First-principles data

KMoF4 in P21/c, temperature: 300
functional: Boltzmann equation in r²SCAN
remark: without scattering by spins
mean lattice thermal conductivity at 300 K by the Boltzmann equation in r2SCAN: 0.85 W/(m K)
lattice thermal conductivity in its worst direction at 300 K by the Boltzmann equation in r2SCAN: 0.70 W/(m K)
ratio of the best direction's lattice thermal conductivity to the worst's at 300 K by the Boltzmann equation in r2SCAN: 1.39

Mg6HfV2O10 in P21/m, temperature: 300
functional: Boltzmann equation in r²SCAN
remark: without scattering by spins
mean lattice thermal conductivity at 300 K by the Boltzmann equation in r2SCAN: 10.01 W/(m K)
lattice thermal conductivity in its worst direction at 300 K by the Boltzmann equation in r2SCAN: 3.68 W/(m K)
ratio of the best direction's lattice thermal conductivity to the worst's at 300 K by the Boltzmann equation in r2SCAN: 4.19

ordered Hg0.5Cd0.5Te in I-42d, temperature: 300
functional: Boltzmann equation in r²SCAN
mean lattice thermal conductivity at 300 K by the Boltzmann equation in r2SCAN: 0.87 W/(m K)
lattice thermal conductivity in its worst direction at 300 K by the Boltzmann equation in r2SCAN: 0.85 W/(m K)
ratio of the best direction's lattice thermal conductivity to the worst's at 300 K by the Boltzmann equation in r2SCAN: 1.05
mean width of the phonons, as a share of their frequency, at 300 K by the Boltzmann equation in r2SCAN: 6.00 %
share of the lattice thermal conductivity that is tunnelling between modes at 300 K by the Boltzmann equation in r2SCAN: 11.00 %

BaPb3Te4 in R-3m, temperature: 300
functional: Boltzmann equation in r²SCAN+rVV10
mean lattice thermal conductivity at 300 K by the Boltzmann equation in r2SCAN: 0.84 W/(m K)
lattice thermal conductivity in its worst direction at 300 K by the Boltzmann equation in r2SCAN: 0.83 W/(m K)
ratio of the best direction's lattice thermal conductivity to the worst's at 300 K by the Boltzmann equation in r2SCAN: 1.01
mean width of the phonons, as a share of their frequency, at 300 K by the Boltzmann equation in r2SCAN: 5.65 %
share of the lattice thermal conductivity that is tunnelling between modes at 300 K by the Boltzmann equation in r2SCAN: 28.47 %

1T-SnSe2 in P-3m1, temperature: 300
functional: Boltzmann equation in r²SCAN+rVV10
mean lattice thermal conductivity at 300 K by the Boltzmann equation in r2SCAN: 6.99 W/(m K)
lattice thermal conductivity in its worst direction at 300 K by the Boltzmann equation in r2SCAN: 1.51 W/(m K)
ratio of the best direction's lattice thermal conductivity to the worst's at 300 K by the Boltzmann equation in r2SCAN: 6.45
mean width of the phonons, as a share of their frequency, at 300 K by the Boltzmann equation in r2SCAN: 1.54 %
share of the lattice thermal conductivity that is tunnelling between modes at 300 K by the Boltzmann equation in r2SCAN: 1.07 %
expt.: thermal conductivity 0.9 W/(m K) (single crystal, along c, 300 K, laser flash)

Pd3SnO8 in P2/m, temperature: 300
functional: Boltzmann equation in r²SCAN
mean lattice thermal conductivity at 300 K by the Boltzmann equation in r2SCAN: 42.28 W/(m K)
lattice thermal conductivity in r2SCAN at 300 K in the worst direction: 12.17 W/(m K)
ratio of the lattice thermal conductivity in r2SCAN at 300 K in the best direction to that in the worst: 6.7
mean width of the phonons, as a share of their frequency, in r2SCAN at 300 K: 0.4 %
share of the lattice thermal conductivity that is tunnelling between modes at 300 K by the Boltzmann equation in r2SCAN: 0.45 %